[r²SCAN] LaIr₂GaSi(001) (space group P4/nmm), top layer Si, then 2 Ir: E_vac − E_F = 4.93 eV
[MACE-MPA-0 (machine-learned potential)] Ga4SbPBi2 (space group I-4): lowest optical phonon frequency at Γ (imaginary shown as negative) = 51.61 cm-1
[HSE06] zinc-blende AlP (space group F-43m), +3.6% uniaxial strain along [111], other dimensions held: calculated direct band gap = 3.639 eV; vs measured: unstrained AlP (F-43m): smallest direct gap = 3.6 eV (298 K)
[HSE06] Zn₃BeN₂O (space group P4/mmm): calculated band gap = 0.00 eV
[r²SCAN] Y3Co8Ni (space group R-3m): logarithmic volume derivative of the magnetic moment = 0.87, bulk modulus = 115 GPa
[r²SCAN] Fe₈Al₃ (space group R3̄m): net magnetic moment μ = 1.77 μ_B/atom
[r2SCAN with HSE06 band edges] BaAuSF (space group Cmme), F on S's site, in the growth that favours it most: formation energy at the VBM for charge state +1 = 1.99 eV, formation energy at the VBM for charge state 0 = 2.36 eV, formation energy at the VBM for charge state -1 = 2.85 eV, formation energy at the VBM for charge state -2 = 5.06 eV, formation energy at the VBM for charge state -3 = 6.85 eV
[r²SCAN] delta′-dititanium nitride: Ti–N nearest-neighbor distance = 2.05 Å
[r2SCAN+D3(BJ)] ZrSnSSe3 (space group P3m1): lowest optical phonon frequency at Γ (imaginary shown as negative) = 22.91 cm-1
[r²SCAN] ZrMnRuRh (space group F4̄3m), 99Ru Mössbauer spectrum: Ru isomer shift δ (vs. Ru metal) = -0.28 mm/s, Ru Mössbauer quadrupole coupling constant e²qQ = 0.00 mm/s
[r²SCAN] V₂Ni₆Rh (space group C2/m): V-3d N(E_F) per eV per V atom = 0.95, Ni-3d N(E_F) per eV per Ni atom = 0.88, Rh-4d N(E_F) per eV per Rh atom = 0.86
[r²SCAN] HfPd₃Al₂ (space group P3̄m1): imaginary part of the dielectric constant due to interband transitions at 3 eV = 9.4, imaginary part of the dielectric constant due to interband transitions at 5 eV = 8.6
[PET-OMat-S (machine-learned potential)] CoPd₆Zn (space group P4/mmm), neutral zinc vacancy (V_Zn), 32-atom supercell, elemental reference states: defect formation enthalpy ΔH_f = 2.35 eV
[revTPSS] ferrous oxide (space group Fm3̄m): volume = 9.5 Å³ per atom; vs measured: volume = 10.12 Å³/atom (298 K, diffraction)
[OFR2] AlYAg₂ (space group Fm3̄m): N(E) within ~0.2 eV of E_F = 0.363 states/eV per atom, average band velocity magnitude at E_F = 6.901 10⁵ m/s
[r²SCAN] Y3Au4Ga2 (space group C2/m): imaginary part of the dielectric constant due to interband transitions at 3 eV = 7.7, imaginary part of the dielectric constant due to interband transitions at 5 eV = 8.2
[HSE06+D3] digallium pentatelluride (space group Cmc2₁), 2D slab, thickness 1 layer: energy of cleavage = 0.21 J m-2
[r2SCAN+U] LiCrBO₃ (space group P1̄): chromium 3d occupation number per atom = 4.4, DOS-weighted average of E − E_VBM over occupied Cr 3d states = -1.59 eV, boron 2p occupation number per atom = 1.0, DOS-weighted average of E − E_VBM over occupied B 2p states = -6.99 eV, oxygen 2p occupation number per atom = 5.1, DOS-weighted average of E − E_VBM over occupied O 2p states = -5.30 eV
[r2SCAN with HSE06 band edges] Al₂(CN₂)₃ (space group R3̄c), magnesium substitutional on aluminum (Mg_Al) (remark: further charges may be stable): zero-phonon transition energy for electron capture by the q = 0 defect = 3.18 eV, Franck–Condon relaxation energy on electron trapping by the 0 charge state = 0.67 eV, average phonon energy for electron capture in charge state 0 = 74 meV, Huang–Rhys factor S (lower bound, electron capture, q = 0) = 9.1, classical nonradiative multiphonon (NMP) barrier for electron capture in charge state 0 = 2.35 eV, PL peak position for radiative electron capture by the 0 charge state = 2.51 eV
[r²SCAN] BaRu(BO₃)₂ (space group R3̄): oxygen 2p occupation number per atom = 4.9, DOS-weighted average of E − E_VBM over occupied O 2p states = -4.74 eV
[r²SCAN] Ca₂Zn₄In₃Ga (space group P4̄m2): Ca-3d N(E_F) per eV per Ca atom = 0.35, Zn-3d N(E_F) per eV per Zn atom = 0.011, In-5s N(E_F) per eV per In atom = 0.043, In-5p N(E_F) per eV per In atom = 0.58, Ga-4s N(E_F) per eV per Ga atom = 0.063, Ga-4p N(E_F) per eV per Ga atom = 0.41
[r²SCAN] BaZnGeS₄ (space group I222): volumetric mass density = 3.70 g/cc, energy relative to the most stable decomposition products = 9 meV/atom, crystal binding energy relative to isolated atoms = 3.97 eV atom⁻¹
[r²SCAN] CdGa₄As₄S (space group R3m) (remark: signs depend on the cell's orientation): electronic EO coefficient r33^el = -3.99 pm/V, electronic EO coefficient r22^el = 3.07 pm/V, electronic EO coefficient r51^el = 2.09 pm/V, electronic EO coefficient r13^el = 1.96 pm/V
[r²SCAN] Mg₂Au₃Al₂ (space group C2/m): color coordinate L* = 84, a* = 0.00, yellowness (b*) = -3, CIE 1976 a,b chroma = 3